First-principles data

Crystal, Symmetry, experimental value, Functional, Result
rock-salt BaTe, -, standard entropy 99.6 J/(mol K) (298 K), DFT-LDA, mean linear thermal expansion coefficient at 300 K 13.39 10⁻⁶/K; mean Grüneisen parameter at 300 K 1.419; heat capacity at constant pressure at 300 K 50.00 J/(mol K); entropy at 298.15 K 98.14 J/(mol K)
rock-salt RbBr, -, "linear thermal expansion coefficient 38.3 10⁻⁶/K (298 K), Grüneisen parameter 1.47 (300 K), heat capacity 52.8 J/(mol K) (298.15 K, evaluated compilation), standard entropy 108.35 J/(mol K) (298 K)", GGA-PBEsol, mean linear thermal expansion coefficient at 300 K 39.24 10⁻⁶/K; mean Grüneisen parameter at 300 K 1.605; heat capacity at constant pressure at 300 K 52.20 J/(mol K); entropy at 298.15 K 108.16 J/(mol K)
YRhB4, "Cmmm, orthorhombic", -, "a learned potential, quasi-harmonic to first order, at constant pressure, on a structure that the potential relaxed and DFT didn't", heat capacity at constant pressure at 300 K by a learned potential 102.6 J/(mol K)
Ga3PSb2, "Imm2, orthorhombic", -, PET-OMAD-S (machine-learned potential), lowest optical phonon at the zone centre (negative if imaginary) 55.69 cm⁻¹; mean linear thermal expansion coefficient at 300 K 6.726 10⁻⁶/K; mean Grüneisen parameter at 300 K 0.748; heat capacity at constant pressure at 300 K 140.28 J/(mol K); entropy at 298.15 K 210.30 J/(mol K)